Calculated properties

| compound | symmetry | case | method | volume per atom [Å³ per atom] | measured |
|---|---|---|---|---|---|
| Ti5Pt4Ga | P4/mmm | - | r2SCAN | 15.4 | - |
| Y6Pd16Ga7 | Fm-3m | - | r2SCAN | 17.3 | - |
| Ir3Ta | #166 | - | PBEsol | 14.6 | Ir3Ta (Pm-3m): volume 14.67 Å³/atom (diffraction) |
| GaInCu2Se3S | #1 | - | HSE06 | 22.6 | - |
| TlSi9 | R-3m | - | r²SCAN+rVV10 | 21.2 | - |
| CdTiO3 (cadmium titanate) | #26 | - | r2SCAN | 11.0 | CdTiO3 (Pna21): volume 11.03 Å³/atom (diffraction) |
| Ni12Sc2Si7 | #147 | - | r2SCAN | 12.2 | - |
| Zr4C3N | P4/mmm | - | r2SCAN | 12.8 | - |
| Pd6Ca2As | #12 | - | r2SCAN | 18.0 | - |
| In3MgBa6 | #11 | - | r2SCAN | 42.2 | - |
| WIn3N5 | #194 | - | r2SCAN | 15.4 | - |
| CoCr8 | #139 | -2.4% uniaxial strain along [100] | PBEsol | 11.0 | - |
| Ga3P2As | Pmm2 | - | PET-OMAD-S (machine-learned potential) | 20.9 | - |
| NiCo5Sc2B4 | #65 | - | r²SCAN+rVV10 | 10.0 | - |
| Hf2PdO6 | #15 | - | r2SCAN | 11.1 | - |
| Bi2PbPo2S2 | #166 | - | r²SCAN+rVV10 | 31.0 | - |